Task: estimate the r2SCAN result for EuI$_2$O$_6$ (space group C2/c, No. 15).
Answer: energy above hull 69 meV/atom, cohesive energy 3.52 eV/atom, states at Fermi level 0.45 per eV per atom, unenhanced Sommerfeld coefficient 9.54 mJ/(mol K²), density 5.60 g/cm³ and formation energy with spin-orbit coupling -1.089 eV/atom

Q: What does r2SCAN give for AlFe$_4$Zr (space group F$\bar{4}$3m, No. 216)?
A: The energy above hull is 38 meV/atom, the cohesive energy is 4.84 eV/atom, the states at Fermi level is 0.72 per eV per atom, the unenhanced Sommerfeld coefficient is 10.20 mJ/(mol K²) and the density is 6.96 g/cm³.

Q: What does PBEsol give for V$_2$BiScO$_8$ (space group I$\bar{4}$m2, No. 119)?
A: The mean electronic relative permittivity is 5.577, the mean linear thermal expansion coefficient at 300 K is 5.878 10⁻⁶/K, the thermal expansion coefficient across the c axis at 300 K is 2.105 10⁻⁶/K, the thermal expansion coefficient along the c axis at 300 K is 13.43 10⁻⁶/K, the mean Grüneisen parameter at 300 K is 0.961 and the heat capacity at constant pressure at 300 K is 229.3 J/(mol K).

As measured, NbSe2 (P63/mmc) has a Sommerfeld coefficient of 20.49 mJ/(mol K²).
Task: estimate the PBEsol+DMFT result for niobium diselenide (NbSe2) (space group C2/m, No. 12).
Answer: electronic heat capacity coefficient γ 4.758 mJ/(mol K²)

Task: estimate the r2SCAN result for Hf2NiGa3 (space group Cm).
Answer: energy above hull 27 meV/atom, cohesive energy 4.88 eV/atom, states at Fermi level 0.40 per eV per atom, unenhanced Sommerfeld coefficient 5.70 mJ/(mol K²), density 10.73 g/cm³ and formation energy with spin-orbit coupling -0.566 eV/atom

Q: What does r2SCAN give for ZrLa$_2$CaO$_6$ (space group R3, No. 146)?
A: The isochoric heat capacity (50 K) is 37 J/(mol K), the isochoric heat capacity (100 K) is 94 J/(mol K), the isochoric heat capacity (200 K) is 171 J/(mol K), the isochoric heat capacity (298 K) is 206 J/(mol K), the isochoric heat capacity (600 K) is 237 J/(mol K) and the isochoric heat capacity (1000 K) is 245 J/(mol K).

Q: What does r2SCAN give for AgScS2 (space group P-3m1)?
A: The vibrational entropy (50 K) is 23.2 J/(mol K), the vibrational entropy (100 K) is 53.2 J/(mol K), the vibrational entropy (200 K) is 104.0 J/(mol K), the vibrational entropy (298 K) is 139.2 J/(mol K), the vibrational entropy (600 K) is 206.4 J/(mol K) and the vibrational entropy (1000 K) is 256.4 J/(mol K).

Task: estimate the r2SCAN result for Bi$_4$Rh$_3$Ca$_2$ (space group Fmmm, No. 69).
Answer: energy above hull 85 meV/atom, cohesive energy 3.74 eV/atom, states at Fermi level 0.39 per eV per atom, unenhanced Sommerfeld coefficient 8.19 mJ/(mol K²), density 9.22 g/cm³ and formation energy with spin-orbit coupling -0.417 eV/atom

Q: What does PBEsol+DMFT give for Rh$_3$AsP (space group I2$_1$2$_1$2$_1$, No. 24)?
A: The electronic heat capacity coefficient γ is 6.325 mJ/(mol K²).

Task: estimate the PBEsol+DMFT result for GaAl$_3$Co$_4$ (space group P4/mmm, No. 123) (at 10 GPa).
Answer: electronic heat capacity coefficient γ 9.248 mJ/(mol K²)

Experimentally, Cu3Au (Pm-3m) has a standard entropy of 37.15 J/(mol K) for Cu0.75Au0.25 (S(298.15 K) - S(0) from isothermal calorimetry).
Task: estimate the r2SCAN result for L12 Cu3Au (space group Pm-3m).
Answer: vibrational entropy (50 K) 16.4 J/(mol K), vibrational entropy (100 K) 52.8 J/(mol K), vibrational entropy (200 K) 110.0 J/(mol K), vibrational entropy (298 K) 147.2 J/(mol K), vibrational entropy (600 K) 215.2 J/(mol K) and vibrational entropy (1000 K) 266.0 J/(mol K)

Task: estimate the r2SCAN result for Pd$_{10}$Mg$_5$Si$_{16}$ (space group F$\bar{4}$3m, No. 216).
Answer: energy above hull 3 meV/atom, cohesive energy 4.46 eV/atom, states at Fermi level 0.20 per eV per atom, unenhanced Sommerfeld coefficient 14.6 mJ/(mol K²) and density 5.46 g/cm³